With DFT-PBEsol, we obtain for w-aluminium nitride (at 5 GPa) a lattice constant a of 3.091 angstrom, a c-axis length of 4.939 angstrom, a density ρ of 3.331 g/cm3, a ⟨d<sub>NN</sub>⟩ of 1.877 angstrom, a smallest first-neighbour distance of nitrogen of 1.877 angstrom and a longest N–neighbour distance in the first coordination sphere of 1.889 angstrom. When AlN (P63mc) at ambient pressure is measured, the density is 3.25 g/cm³ (ceramic). When AlN (wurtzite, P63mc) at ambient pressure is measured, a = 3.112, c = 4.982 Å.
Calculations on B2 CoAl in Pm-3m with DFT-PBE yield a lattice constant a of 2.851 angstrom, a density ρ of 6.156 g/cm3, a ⟨d<sub>NN</sub>⟩ of 2.469 angstrom and a shortest nearest-neighbor distance of 2.469 angstrom. In the lab, it shows a = 2.86 Å and a density of 6.04 g/cm³.
Calculations on Al2PAs in P3m1 (-2.4% biaxial strain in the (11-20) plane) with DFT-PBEsol yield a lattice constant a of 3.882 angstrom, a c-axis length of 6.308 angstrom, a density ρ of 3.158 g/cm3, a ⟨d<sub>NN</sub>⟩ of 2.363 angstrom, a smallest first-neighbour distance of phosphorus of 2.345 angstrom and a longest P–neighbour distance in the first coordination sphere of 2.381 angstrom.
Calculations on CaF2-type nickel disilicide (at 10 GPa) with DFT-PBEsol yield a lattice constant a of 5.292 angstrom, a density ρ of 5.148 g/cm3, a ⟨d<sub>NN</sub>⟩ of 2.291 angstrom, a smallest first-neighbour distance of silicon of 2.291 angstrom, a longest Si–neighbour distance in the first coordination sphere of 2.291 angstrom and a relative volume change of -5.356 %. As measured, NiSi2 (C1, Fm-3m) at ambient pressure has a density of 4.859 g/cm³ (X-ray). As measured, NiSi2 (fluorite, Fm-3m) at ambient pressure has a = 5.395 Å.
With DFT-PBEsol, we obtain for zinc-blende AlP in F-43m a lattice constant a of 5.468 angstrom, a density ρ of 2.355 g/cm3, a ⟨d<sub>NN</sub>⟩ of 2.368 angstrom and a mean interatomic distance between phosphorus and its 4 nearest neighbouring atoms of 2.368 angstrom. Experimentally, AlP (F-43m) has a = 5.46 Å (cubic) and a density of 2.42 g/cm³ (zincblende, 298 K).
Calculations on B2 MgAg in Pm-3m with DFT-PBEsol yield a lattice constant a of 3.283 angstrom, a density ρ of 6.202 g/cm3 and a ⟨d<sub>NN</sub>⟩ of 2.843 angstrom. In experiments on it, a = 3.287 Å (CsCl type (B2)) and the density is 6.033 g/cm³ (beta', single crystal, 300 K).
With DFT-PBEsol, we obtain for SrAlSi in P-6m2, hexagonal a lattice constant a of 4.240 angstrom, a c-axis length of 4.645 angstrom, a density ρ of 3.276 g/cm3 and a ⟨d<sub>NN</sub>⟩ of 2.757 angstrom.
Calculations on hcp yttrium in P6<sub>3</sub>/mmc, hexagonal (at 4 GPa) with DFT-PBEsol yield a lattice constant a of 3.482 angstrom, a c-axis length of 5.461 angstrom, a density ρ of 5.148 g/cm3, a ⟨d<sub>NN</sub>⟩ of 3.391 angstrom, a smallest first-neighbour distance of yttrium of 3.391 angstrom and a longest Y–neighbour distance in the first coordination sphere of 3.482 angstrom. When Y (hcp, P63/mmc) at ambient pressure is measured, a = 3.663 Å (293 K) and the density is 4.47 g/cm³ (293 K).
Calculations on a Zr<sub>La</sub> center in lanthanum hexaboride (LaB<sub>6</sub>) in Pm-3m, cubic (1 in 8) with DFT (r2SCAN) yield a lattice constant a of 4.146 angstrom, a mean distance between the dopant and its 24 nearest neighbours of 3.093 angstrom and a ΔV/V (per-atom volumes) of -0.420 %.
With r²SCAN+D3(BJ), we obtain for Nb<sub>2</sub>WMoSe<sub>8</sub> in Pmm2, orthorhombic a lattice constant a of 3.379 angstrom, a lattice parameter b of 12.88 angstrom and a c-axis length of 5.857 angstrom.
Calculations on GaAl<sub>2</sub>N<sub>3</sub> in P3m1, trigonal with DFT-PBEsol yield a lattice constant a of 3.125 angstrom, a c-axis length of 7.654 angstrom, a density ρ of 4.250 g/cm3, a ⟨d<sub>NN</sub>⟩ of 1.901 angstrom, a smallest first-neighbour distance of aluminum of 1.887 angstrom and a longest Al–neighbour distance in the first coordination sphere of 1.907 angstrom.
Calculations on In<sub>2</sub>GaN<sub>3</sub> in P3m1, trigonal with DFT-PBEsol yield a lattice constant a of 3.416 angstrom, a c-axis length of 16.74 angstrom, a density ρ of 6.702 g/cm3 and a ⟨d<sub>NN</sub>⟩ of 2.045 angstrom.